When a Se antisite on the W site in MoW2Se6 (P-6m2) is calculated with r²SCAN+rVV10 with HSE06 band edges, the unpaired electrons (charge 0) is 0.00, the unpaired electrons (charge -1) is 1 and the unpaired electrons (charge -2) is 0.00.
When a neutral vacancy on the C sublattice in MnYC2 (P6_3/mmc) (supercell size: 32 atoms) is calculated with HSE06 (remark: doubtful), the net spin moment of the cell is 25.85 μB.
We ran r2SCAN on GaPd5P (P4/mmm) and found that its highest mode slope is 3.9 cm-1/GPa, its highest mode Gruneisen parameter is 2.12, its least Gruneisen parameter of modes from 50 cm-1 is 2.01 and its bulk modulus is 180 GPa.
We ran r2SCAN on LuRhPo (F-43m) and found that its absorption of a small sphere in water (400 to 700 nm) is 9.3 μm²/μm³ and its absorption of a small sphere in water (700 to 1350 nm) is 3.2 μm²/μm³.
We ran r2SCAN on RuAlSr2O6 (Fm-3m) and found that its calculated band gap is 0.6 eV.
We ran diffusion Monte Carlo on cohesion (with LDA's fixed nodes, against r²SCAN) on As2S5 (Fdd2) and found that its correction by diffusion Monte Carlo to the cohesive energy is -0.06 eV per atom.
We ran r2SCAN on Pd7B3 (P63mc) and found that its elastic constant (C11) is 280 GPa, its elastic constant (C12) is 145 GPa, its elastic constant (C13) is 147 GPa, its elastic constant (C33) is 256 GPa and its elastic constant (C44) is 45.6 GPa.
We ran r2SCAN on Bi2La5O12 (C2/m) and found that its shear modulus is 47 GPa and its Young's modulus is 124 GPa.
When CuNi5Se8 (F-43m) is calculated with r2SCAN, the nearest neighbours (Ni–Se) is 2.32 Å and the nearest neighbours (Cu–Se) is 2.35 Å.
We ran r2SCAN on Ta2BaO6 (P-31m) (for T = 600 K) and found that its frequency below which heat is carried in 100 nm grains (50%) is 61 cm-1 and its frequency below which heat is carried in 100 nm grains (90%) is 248 cm-1.
We ran r²SCAN+U, Reuss's bound at 300 K on huebnerite WMnO4 and found that its bulk modulus is 132 GPa. Experimentally, WMnO4 (P2/c) has a bulk modulus of 131 GPa (single crystal, high-pressure single-crystal diffraction of Macavei and Schulz).
We ran r²SCAN shifted to the HSE06 gap on SrGe4O9 (P321) and found that its refractive index at 589 nm (across c) is 1.77 and its refractive index at 589 nm (along c) is 1.78.